According to r2SCAN meta-GGA, K2ThF6 [P-62m] has a nearest neighbours (Th–F) of 2.29 Å and a nearest neighbours (K–F) of 2.59 Å. According to HSE06 hybrid DFT, UNb2O7 [Cmcm] has a sizes of the largest moments within atomic spheres (U) of 1.69 μB. At the r2SCAN meta-GGA level, a (111)-oriented Ni₅Tc₃Ti₈ surface [Pm3̄m] shows a surface energy of 2.4 J/m2. At the r2SCAN meta-GGA level, Sn₂FeZr₃Hf₃ [P6̄2m] shows an electrons per atom (filled shells, Sn 5s) of 1.3, a band centre from the Fermi level (filled shells, Sn 5s) of -8.03 eV, an electrons per atom (filled shells, Sn 5p) of 3.0 and a band centre from the Fermi level (filled shells, Sn 5p) of -2.97 eV. According to r2SCAN meta-GGA, ZnCuSr [C2/m] has a reflectance (450 nm) of 51 %, a reflectance (550 nm) of 66 %, a reflectance (633 nm) of 66 % and a reflectance (650 nm) of 67 %. According to r2SCAN meta-GGA, Al₂Ga₃Zn₂ [Immm] has a resistivity times mean free path along worst axis of 12.6 ×10⁻¹⁶ Ω m². According to r2SCAN meta-GGA, InNi₂La₂ [Cmmm] has a states at the Fermi level per eV per atom of its element (La 5d) of 0.68, a states at the Fermi level per eV per atom of its element (La 4f) of 0.078, a states at the Fermi level per eV per atom of its element (Ni 3d) of 0.38, a states at the Fermi level per eV per atom of its element (In 5s) of 0.045 and a states at the Fermi level per eV per atom of its element (In 5p) of 0.48. According to HSE06 hybrid DFT, AgScSr₂F₈ [I4/mmm] has a calculated smallest direct gap of 5.304 eV. When Pr3SiN3Se2 (R-3) is measured, the volume is 19.86 Å³/atom (diffraction). At the r2SCAN meta-GGA level, Pr₃SiN₃Se₂ [R3̄] shows a volume of 21 Å³/atom. At the r2SCAN+rVV10 level, SnAsI₅ [P1̄] shows a nearest neighbours (As–I) of 2.59 Å and a nearest neighbours (Sn–I) of 2.95 Å. According to r2SCAN meta-GGA, Zr3Co2RhGa3 [P-62m] has a field gradient Vzz (Zr) of 2.81 ×10²¹ V/m², a field gradient's asymmetry (Zr) of 0.17, a quadrupole coupling size (Zr) of 12.0 MHz, a highest NQR line (Zr) of 3.57 MHz, a field gradient Vzz (Co) of 8.93 ×10²¹ V/m² and a field gradient's asymmetry (Co) of 0.00. At the DFT (PBEsol) level, Ti₂GeO₆ [C2/c] shows a lattice constant a of 11.53 Å, a lattice constant b of 12.28 Å and a lattice constant c of 5.898 Å. Measurements on unstrained Mg3N2 (anti-bixbyite, Ia-3) find a band gap of 2.8 eV. According to DD-PBE0, Mg₃N₂ (trimagnesium dinitride) [R3̄c] (ε_[0001] = -0.5%, uniaxial) has a calculated smallest direct gap of 2.411 eV. At the r2SCAN+rVV10 level, RbZrS2F [P21/m] shows a highest phonon frequency of 565 cm-1, a highest longitudinal phonon frequency at gamma of 564 cm-1, a mean phonon frequency of 197 cm-1, a Debye temperature of the mean phonon frequency of 378 K, a widest phonon gap of 131 cm-1 and a zero point energy of 36.7 meV/atom. According to HSE06 hybrid DFT, MgAu2F8 [C2/m] has a calculated least direct gap of 3.76 eV, a calculated band gap with spin-orbit coupling of 3.63 eV and a calculated least direct gap with spin-orbit coupling of 3.69 eV. Experimentally, OsAs2 (Pnnm) has a density of 11.19 g/cm³ (marcasite, from X-ray cell). At the r2SCAN meta-GGA level, omeiite (OsAs2) [Pnnm] shows a shear modulus of 134 GPa, a Young's modulus of 322 GPa, a Poisson ratio of 0.20, a density of 11 g/cm³, a hydrostatic bulk modulus of 178 GPa and a universal anisotropy index of 0.45. As measured, CaSe (Fm-3m) has a band gap of 3.85 eV (NaCl structure, 2 K, indirect, X-Gamma). According to DFT (PBE), B1 calcium monoselenide has a calculated band gap of 2.1 eV. According to r2SCAN meta-GGA, AgZrSi2O7 [C2] has a highest phonon frequency of 1114 cm-1, a highest longitudinal phonon frequency at gamma of 1114 cm-1, a mean phonon frequency of 442 cm-1, a Debye temperature of the mean phonon frequency of 847 K, a widest phonon gap of 112 cm-1 and a zero point energy of 82.1 meV/atom. According to r2SCAN meta-GGA, CaSc2Ni9 [R-3m] has a states at the Fermi level of 0.71 per eV per atom. According to r2SCAN meta-GGA, URb₃Cs₂O₆ [C2/m] has a site moments (U) of 0.05 μB. At the DFT (PBEsol) level, Zn₃AuPt₂ [P4/mmm] (external pressure of 1.5 GPa) shows a volume of 14 Å³/atom. According to r2SCAN meta-GGA, SnPdAs [P2₁/c] has an interband ε2 (3 eV) of 22 and an interband ε2 (5 eV) of 7.1. At the MACE-MPA-0 (machine-learned potential) level, the (010) surface of BaAgSbSe3 [P21/m] (4.2 Å film) shows a surface energy of 0.3 J/m2. At the r2SCAN + spin-orbit coupling level, hole transport in AgTiO₅As [C2/c] (remark: The holes are so heavy that they may hop rather than move in bands, which the calculation assumes) shows a Seebeck coefficient at 900 K (doping 1e+18 per cm³) of 819 μV/K, a Seebeck coefficient at 900 K (doping 1e+19 per cm³) of 624 μV/K, a Seebeck coefficient at 900 K (doping 1e+20 per cm³) of 425 μV/K and a Seebeck coefficient at 900 K (doping 1e+21 per cm³) of 225 μV/K. According to WC, Ca₂CuO₃ (dicalcium cuprate) [Immm] (external pressure of 5 GPa) has a density of states within about 0.2 eV of the Fermi level of 0.115 states/eV per atom. At the DFT (PBEsol) level, a neutral Au vacancy defect (Vac_Au) in Zn₃AuCa [C2/c] (supercell size: 30 atoms, reference: pure elements) shows a formation energy of 1.7 eV. According to DFT (PBEsol), the (010) surface of AuGaTe3 [P-1] (12.8 Å film) has a surface electron affinity of 4.6 eV. At the r2SCAN meta-GGA level, Co₄Zr₄Y₅ [I4/m] shows a Curie temperature of 342 K, a mean field temperature of 571 K, a Curie Weiss temperature of 571 K and a magnon bandwidth of 672 meV. At the r2SCAN+rVV10 level, Bi₂MnSe₄ (manganese bismuth selenide) [Fd3̄m] shows an energy above hull of 51 meV/atom, a cohesive energy of 3.29 eV/atom, a density of 6.52 g/cm³ and a formation energy with spin-orbit coupling of -0.444 eV/atom. At the DFT (PBEsol) level, HfCu₂Rb₂S₄ [C222] shows a lowest optical phonon at the zone centre (negative if imaginary) of 52.97 cm⁻¹, a mean electronic relative permittivity of 5.240 and a long-wavelength refractive index (mean over directions) of 2.289. At the r2SCAN meta-GGA level, Rb₂CsGeF₇ [P4/mbm] shows an electron mass (in the ab plane) of 0.60 m_e and an electron mass (along c) of 0.61 m_e. According to r2SCAN meta-GGA, GaAu₆Ag [Amm2] has a unscreened plasma energy of free electrons of 6.70 eV, a least unscreened plasma energy over polarisations of 6.06 eV, a plasmonic quality −ε1/ε2 at 633 nm of 1.8, a sunlight absorbed by an opaque piece of 22 %, a daylight through a 10 nm film of 39 % and a width of hyperbolic range of 0.00 eV.